Calculated properties

Formula, Symmetry, Case, Functional, Remark, Result, experiment
orthorhombic Zn2OCl2, "Fddd, no. 70", -, mTASK, -, directional harmonic mean hole mass ⟨1/mh*⟩⁻¹ 1.126 m0, -
Na2CO3, C2/m, -, DFT-r2SCAN, -, E_hull 0.0 meV/atom; crystal binding energy relative to isolated atoms 4.92 eV per atom; density ρ 2.61 g/cm^3, "cohesive energy = 2809.5 kJ/mol (enthalpy of atomisation at 298.15 K), density = 2.532 g/cm³ (monoclinic)"
trigonal PbTmInCl6, "P-31c, no. 163", -, DFT-HSE06, 4f levels left out, theoretical band gap Eg 4.30 eV, -
hexagonal YNbN2, "P63/mmc, no. 194", at 600 K, DFT-r2SCAN, -, Λ_median of heat-carrying phonons 61 nm; median vg of heat-carrying phonons 3.5 km s⁻¹; median lifetime of heat-carrying phonons 17 ps, -
orthorhombic BaBe2Si2O7, "Pmn21, no. 31", "F-for-O substitution (F_O), site 4b at 0.13 0.73 0.86", r2SCAN with HSE06 band edges, -, trap level Et − Ev (+1/−1) 5.89 eV; trap depth Ec − Et (+1/−1) 1.75 eV, -
tetragonal CsMnP, "P4/nmm, no. 129", -, r2SCAN+rVV10, -, elastic shear modulus 21 GPa; modulus of elasticity in tension 50 GPa, -
tetragonal Ti3MoIr2, "P4/mmm, no. 123", -, DFT-r2SCAN, -, ρλ along the worst axis 26.8 ×10⁻¹⁶ Ω m², -
V7Li, I4/mmm, -, PET-OMAD-S (machine-learned potential), -, C11 169.8 GPa; C12 138.8 GPa; C13 118.3 GPa; C33 186.0 GPa; C44 0.07 GPa, -
monoclinic lithium metavanadate, "C2/c, no. 15", -, DFT-HSE06, -, theoretical band gap Eg 4.65 eV, "band gap = 3.1 eV (powder, 295 K, diffuse reflectance)"
cubic ZrFe4Au, "F-43m, no. 216", -, DFT-r2SCAN, -, D(E) averaged from about 0.2 eV below to about 0.2 eV above EF 0.451 states/eV per atom; spin polarization P close to the Fermi level -21.14 %; largest single-site spin moment (m_max) 2.652 Bohr magnetons, -
triclinic BiAu5S4, "P-1, no. 2", -, DFT-HSE06, -, theoretical minimum direct band gap 0.91 eV; theoretical fundamental gap including spin–orbit effects 0.16 eV; theoretical smallest direct gap including spin–orbit coupling (SOC) 0.35 eV, -
cubic Hf2ReRh, "Fm-3m, no. 225", -, DFT-r2SCAN, -, theoretical band gap Eg 0.00 eV, -
Ti5CrCo6, Cmmm, -, DFT-r2SCAN, -, shortest Ti–Co distance 2.54 angstrom; shortest Cr–Co distance 2.59 angstrom, -
Lu3Ga5O12 garnet, -, "neutral vacant Ga site (Va_Ga), site 24d at 0.38 0 0.25, Ga-rich", DFT-r2SCAN, -, unrelaxed formation energy E_f 9.83 eV; change in total magnetization 1 Bohr magnetons, -
YIr2Sn2, P4/nmm, -, DFT-r2SCAN, -, Y 4d PDOS per atom integrated over occupied states 1.9; band center ε_4d − EF of occupied Y states -2.46 eV; Ir 5d PDOS per atom integrated over occupied states 8.2; band center ε_5d − EF of occupied Ir states -2.67 eV; Sn 5s PDOS per atom integrated over occupied states 1.3; band center ε_5s − EF of occupied Sn states -8.32 eV, -
orthorhombic ZrPtGe(101)/orthorhombic Ti6Ge5(010) stack, -, -, r2SCAN+rVV10, -, work per unit area to separate the interface into two free surfaces 3.14 J m⁻²; minimum atom–atom distance between film and substrate 2.42 angstrom; contact potential across the interface 0.546 eV, -
rhombohedral K5AuAs2, "R-3m, no. 166", -, DFT-r2SCAN, without LO-TO splitting, highest Γ-point phonon frequency 193 cm-1, -
La3RhPt, P21/m, -, DFT-r2SCAN, -, bulk modulus B0 57 GPa, -
hexagonal Sr3GaN3, "P63/m, no. 176", interstitial Ga (Ga_i), r2SCAN with HSE06 band edges, further charges may be stable, emission linewidth at 300 K for electron capture by the +2 charge state 0.32 eV, -
cubic Mn3Co20B6, "Fm-3m, no. 225", -, DFT-PBEsol, -, room-temperature resistivity 140.0 micro-ohm cm, -
orthorhombic Sc5Rh6Sn, "Immm, no. 71", -, DFT-r2SCAN, -, absorptive part of the interband relative permittivity at 0.5 eV 76; absorptive part of the interband relative permittivity at 0.75 eV 56; absorptive part of the interband relative permittivity at 1 eV 41; absorptive part of the interband relative permittivity at 1.25 eV 31; absorptive part of the interband relative permittivity at 1.5 eV 21; absorptive part of the interband relative permittivity at 2 eV 12, -
MnFe2F9, C2/c, -, r2SCAN+U, -, magnetization M 0.00 Bohr magnetons per atom, -
orthorhombic BaYAgSe3, "Cmcm, no. 63", K-for-Ba substitution (K_Ba), r2SCAN+rVV10 with HSE06 band edges, -, trap level Et − Ev (0/−1) 0.03 eV; trap depth Ec − Et (0/−1) 2.04 eV, -
orthorhombic arsenic triselenide, "Pnma, no. 62", "Ge-for-As substitution (Ge_As), site 4c at 0.05 0.25 0.17, in the growth that favours it most", r2SCAN+rVV10 with HSE06 band edges, "The perfect crystal gains by a distortion that a defect or a carrier set off in another calculation, so it is probably unstable at 0 K, and these numbers are for the undistorted form", "formation energy (charge +1, Fermi level at VBM) 0.26 eV; formation energy (charge 0, Fermi level at VBM) 1.09 eV; formation energy (charge -1, Fermi level at VBM) 1.11 eV", -
monoclinic ordered TiGe0.5Si0.5, "P21/m, no. 11", "neutral vacant Ti site (Va_Ti), Ti-rich", DFT-r2SCAN, -, ΔEf 2.76 eV, -
hexagonal TaCrGaC, "P63mc, no. 186", -, DFT-r2SCAN, "metallic, and in good metals electrons carry most of the heat", K/G 1.59; longitudinal sound velocity 5.62 km s⁻¹; transverse wave speed cT 3.28 km s⁻¹; Debye-averaged speed of sound 3.64 km s⁻¹; characteristic Debye temperature Θ 459 K; minimum lattice thermal conductivity 1.2 W/m-K, -
orthorhombic CaCu4Al, "Cmmm, no. 65", -, DFT-r2SCAN, -, λ 0.34; partial λ of the lowest three phonon branches relative to λ_tot 28 %; critical temperature for superconductivity 0.00 K; Tc (anisotropic) 0.00 K; phonon-enhanced Sommerfeld coefficient 8.7 mJ/(K² mol of formula units); N_↑(EF) + N_↓(EF) 0.46 per eV per atom, -
rhombohedral chromium(III) sulfide, "R-3c, no. 167", -, DFT-r2SCAN, -, largest site-resolved magnetic moment 2.79 Bohr magnetons; magnetization 0.82 T; energy advantage of parallel spin alignment over the best alternative arrangement 24.4 meV per magnetic atom, "Cr2S3 (β, R-3): ordered moment = 1.36 μB (for Cr, 4.2 K, Cr II site)"
CeVSbO6, P-31c, -, r2SCAN+U, -, electric field gradient (EFG) Vzz at vanadium nuclei 8.65 ×10²¹ V/m²; EFG asymmetry parameter η at the V site 0.00; V quadrupolar coupling constant CQ (absolute value) 10.9 MHz; highest V NQR frequency 2.33 MHz; electric field gradient (EFG) Vzz at antimony nuclei 3.31 ×10²¹ V/m²; EFG asymmetry parameter η at the Sb site 0.00, -
orthorhombic YMoN3, "Ama2, no. 40", -, DFT-r2SCAN, -, a-axis length 3.741 angstrom; lattice constant b 14.45 angstrom; c 5.405 angstrom, -
rhombohedral Mg7Ag12Ga, "R3m, no. 160", -, DFT-r2SCAN, -, "Drude plasma energy ħΩ_p 6.91 eV; root-mean-square Fermi velocity 11.1 ×10⁵ m/s; interconnect figure of merit ρλ 11.8 ×10⁻¹⁶ Ω m²; ωp,min 5.93 eV; Drude plasma energy (maximum over directions) 7.35 eV; product of bulk resistivity and mean free path (ρ0λ) along the optimal axis 10.5 ×10⁻¹⁶ Ω m²", -
benitoite-type BaSi4O9, -, -, DFT-r2SCAN, -, optical permittivity ε_opt 2.75; ε_ion 5.11; index of refraction 1.66; birefringence 0.025; sub-gap reflectivity R 0.061; high-frequency polarizability α∞ 15.2 Å³ per formula unit, -